Al2 C2 Nb3 W1 in P3m1 by HSE → calculated band gap 0.00 eV
Pd2TeSe6 in P-31m by HSE → calculated band gap 0.00 eV
Cd2GeSe4 in I-4 by HSE → calculated band gap 1.91 eV
B2 Ge1 Mg1 O6 in R-3 by HISS+SOC → calculated band gap 7.64 eV
Ga2 Mg1 Pt2 Zn2 in R-3m by HSE12s → calculated band gap 0.00 eV
Li3 Se6 Tb1 Y2 in C2/m by r²SCAN (remark: 4f levels left out) → calculated band gap 1.96 eV
Ir2AgZn5 in I4/mmm, +1% uniaxial strain along [100], other dimensions held by GGA-PBEsol → calculated band gap 0.00 eV
C8H6F3NO in P-1 by r2SCAN+rVV10 → calculated band gap 3.70 eV
Ge1 Nb1 Ni1 in P4/nmm by GGA-PBEsol → calculated band gap 0.00 eV
C16H22N8O in C2 by HSE → calculated band gap 4.08 eV
monoclinic La2MnNiO6, (010) surface plane, 5.4 Å thick film by r²SCAN → calculated band gap 0.64 eV [experiment: La2MnNiO6 (P21/c): optical gap = 1.42 eV (assuming direct allowed transitions, at an unstated temperature, from a Tauc plot of absorption, on a polycrystal)]
Au1 Hf2 V1 in P4/mmm, same cell size and shape as Ti2VAu by GGA-PBEsol → calculated band gap 0.00 eV
S4 Te2 Ti3 in P-3m1 by PBEsol+DMFT → calculated band gap 0.00 eV
double perovskite NaLa2TaO6, uniaxial [100] strain of +3% by optB88-vdW → calculated band gap 3.99 eV
Hf3 Sc1 Te8 in C2/m, 2D sheet, 2L by HISS → calculated band gap 0.00 eV
BaRhF6 in R-3m by HSE → calculated band gap 2.24 eV
ordered Zn0.25Hg0.75Se in R3m by rSCAN → calculated band gap 0.00 eV
ScInSe2 in R-3m by HSE → calculated band gap 0.48 eV
GaTeI7 in Pc by HSE → calculated band gap 2.43 eV
FrInO2 in I-42d, +2% uniaxial strain along [100] by HSE → calculated band gap 3.03 eV
TlPt3O4 in Fm-3m by HSE → calculated band gap 2.39 eV
Ba4 Bi1 Br2 P1 in P2/m by r2SCAN+rVV10 → calculated band gap 0.88 eV
ordered Si0.25Ge0.75 in P-4m2 by HSEsol → calculated band gap 0.89 eV
Al2 Ca2 Ni15 in R-3m by r²SCAN → calculated band gap 0.00 eV